{"formula": "La₂NiPdC", "sg": "P4/mmm", "xc": "r²SCAN", "mean La Bader volume [Å³]": 21.9, "mean Ni Bader volume [Å³]": 17.0, "mean Pd Bader volume [Å³]": 28.5, "mean C Bader volume [Å³]": 13.2}
{"formula": "CdHgZn₂S₄", "sg": "R3m", "case": "-4.5% uniaxial strain along [11-20], other dimensions held", "xc": "MACE-MPA-0 (machine-learned potential)", "min. optical phonon freq. at Γ (imag. as negative) [cm^-1]": 21.11}
{"formula": "Zn₂AlO₂N", "sg": "Cmc2₁", "xc": "r²SCAN", "mass density [g cm⁻³]": 5.00, "energy relative to competing phases [meV atom⁻¹]": 10, "cohesive energy [eV atom⁻¹]": 4.53}
{"formula": "SnMo₅O₈", "sg": "P2₁/c", "xc": "r2SCAN+U", "oxygen 2p occupation number per atom": 4.9, "band center ε_2p − E_VBM of occupied O states [eV]": -4.35}
{"formula": "ScInS₃", "sg": "Cmc2₁", "case": "temperature: 300, mass of: In, mass: 45.0", "xc": "Boltzmann equation in r2SCAN+rVV10, with In's mass set to 45", "share of κ_lat due to interband phonon tunnelling at 300 K (r2SCAN, Boltzmann equation, mass substitution on one element) [%]": 2.46, "four-phonon scattering fraction for heat-carrying modes at 300 K from the Boltzmann transport equation with r2SCAN and an altered atomic mass for one element [%]": 11.7, "mean free path above which phonons carry half of the heat at 300 K (Boltzmann transport equation, r²SCAN, altered mass for one element) [nm]": 57.0, "r2SCAN phonon thermal conductivity in the a direction at 300 K from Boltzmann transport theory with one element's mass artificially altered [W/m·K]": 8.60, "b-axis lattice thermal conductivity at 300 K (BTE, r2SCAN) with the atomic mass of one element changed [W/m·K]": 1.41, "c-axis lattice thermal conductivity at 300 K from the Boltzmann transport equation in r2SCAN with the atomic mass of one element altered [W/m·K]": 6.54}
{"formula": "CaNi₄As₂", "sg": "R-3m", "xc": "r²SCAN", "optical reflectivity R at 450 nm [%]": 46, "optical reflectivity R at 550 nm [%]": 48, "optical reflectivity R at 633 nm [%]": 57, "optical reflectivity R at 650 nm [%]": 57}
{"formula": "HfAu", "sg": "P4/nmm", "case": "(001) facet, Au termination above Hf", "xc": "r²SCAN", "E_vac − EF [eV]": 4.69}
{"formula": "RuCoGaGe", "sg": "F-43m", "case": "(110) facet, 8.3 Å film", "xc": "GGA-PBEsol", "E_vac − EF [eV]": 4.90}
{"formula": "Au₄Ge", "sg": "Cmmm", "xc": "r²SCAN", "gold 5d occupation number per atom": 9.7, "normalized first moment of the occupied Au 5d projected density of states about EF [eV]": -4.57, "germanium 4s occupation number per atom": 1.6, "normalized first moment of the occupied Ge 4s projected density of states about EF [eV]": -9.33, "germanium 4p occupation number per atom": 3.1, "normalized first moment of the occupied Ge 4p projected density of states about EF [eV]": -4.56}
{"formula": "YMg₆Al", "sg": "Amm2", "xc": "r²SCAN", "unscreened intraband plasma energy [eV]": 4.72, "minimum Drude plasma frequency over polarization directions [eV]": 4.49, "lowest volume plasmon energy Ep [eV]": 11.72, "quasi-static Q_LSPR (−ε1/ε2) at 633 nm": 1.1, "percentage of solar radiation absorbed by an opaque slab [%]": 25, "daylight transmittance of a 10 nm film [%]": 24}
{"formula": "EuNi₂P₂", "sg": "I4/mmm", "experiment": "Debye temperature = 276 K (single crystal, calorimetric, T^3 term of the heat capacity below 10 K)", "xc": "r²SCAN", "remark": "metallic, and in good metals electrons carry most of the heat", "Pugh's ratio B/G": 1.47, "speed of sound (longitudinal) [km s⁻¹]": 5.41, "speed of sound (transverse waves) [km s⁻¹]": 3.23, "vm [km s⁻¹]": 3.58, "Debye temperature (ΘD) [K]": 436, "minimum lattice thermal conductivity [W/m·K]": 1.1}
{"formula": "In₂Ru₂O₇", "sg": "Fd-3m", "xc": "HSE", "calculated energy gap [eV]": 1.59}
{"formula": "NaRbBi₂O₄", "sg": "C2", "xc": "GGA-PBEsol", "remark": "without LO-TO splitting", "highest phonon wavenumber at q = 0 (without LO–TO splitting) [cm^-1]": 533}
{"formula": "CaRh₆Si₃As", "sg": "P-6m2", "xc": "r²SCAN", "intraband plasma frequency [eV]": 3.29, "√⟨v_F²⟩ [×10⁵ m/s]": 4.31, "λ × ρ0 [×10⁻¹⁶ Ω m²]": 20.1, "ħω_p,min [eV]": 3.18, "plasma frequency along the direction where it is highest [eV]": 3.35, "product of bulk resistivity and mean free path (ρ0λ) along the optimal axis [×10⁻¹⁶ Ω m²]": 19.7}
{"formula": "YAgTe₂O₈", "sg": "I-4", "case": "at 600 K", "xc": "r²SCAN", "100 × F_cubic/F_harmonic at classical thermal displacements": 23, "percent 4-phonon contribution to τ⁻¹ of heat-carrying phonons": 11, "percentage contribution of tunneling to thermal conductivity": 39}
{"formula": "CH5ClNO3PZn", "sg": "P21/c", "xc": "r2SCAN+rVV10 and r2SCAN", "electron Fröhlich coupling constant": 3.13, "e⁻ polaron binding energy [meV]": 143, "electron polaron effective mass [m_e]": 1.4, "effective longitudinal optical phonon frequency [meV]": 44}
{"formula": "Co6Zn2CN", "sg": "P4/mmm", "xc": "r²SCAN", "intraband plasma frequency [eV]": 3.28, "√⟨v_F²⟩ [×10⁵ m/s]": 2.89, "λ × ρ0 [×10⁻¹⁶ Ω m²]": 15.0, "ħω_p,min [eV]": 3.11, "plasma frequency along the direction where it is highest [eV]": 3.36, "product of bulk resistivity and mean free path (ρ0λ) along the optimal axis [×10⁻¹⁶ Ω m²]": 14.3}
{"formula": "MgZr₂O₅", "sg": "Cmcm", "case": "(110) facet, 2 O termination above O, from the bulk band edges", "xc": "HSE", "surface ionization potential [eV]": 7.80}
{"formula": "Co2PaReO8", "sg": "Cmmm", "xc": "r2SCAN+U shifted to the HSE06 gap", "calculated onset–gap separation (E_onset − E_gap) [eV]": 0.05, "direct optical absorption onset E_onset at 10 μm⁻¹ [eV]": 2.46, "optical absorption coefficient for vertical transitions at a wavelength of 589 nm [per μm]": 0.00, "limiting efficiency of a 0.5-micrometre-thick solar cell based on the direct absorption spectrum [%]": 15.6}
{"formula": "Cs3Cu3As2", "sg": "R-3m", "xc": "r2SCAN+rVV10", "principal EFG component Vzz at the Cu site [×10²¹ V/m²]": -9.55, "Cu-site field-gradient asymmetry parameter": 0.11, "magnitude of e²qQ/h at the Cu site [MHz]": 50.8, "highest nuclear quadrupole resonance frequency of copper [MHz]": 25.5, "principal EFG component Vzz at the As site [×10²¹ V/m²]": 0.53, "As-site field-gradient asymmetry parameter": 0.00}
{"formula": "HfCo4Ga3", "sg": "P4/mmm", "xc": "MS2", "DOS within ~0.4 eV of EF [states/eV per atom]": 0.541}
{"formula": "Co₉Ge₄B₂", "sg": "I-42m", "xc": "r²SCAN", "first-neighbor distance r(Co–B) [Å]": 2.12, "first-neighbor distance r(Co–Ge) [Å]": 2.28}
{"formula": "K₄Cu₃F₁₀", "sg": "I4/mmm", "xc": "HSE", "calculated energy gap [eV]": 0.25}
{"formula": "DyCuSn", "sg": "P63/mmc", "xc": "r²SCAN", "intraband plasma frequency [eV]": 3.14, "√⟨v_F²⟩ [×10⁵ m/s]": 5.53, "λ × ρ0 [×10⁻¹⁶ Ω m²]": 29.4, "ħω_p,min [eV]": 2.19, "plasma frequency along the direction where it is highest [eV]": 3.52, "product of bulk resistivity and mean free path (ρ0λ) along the optimal axis [×10⁻¹⁶ Ω m²]": 25.1}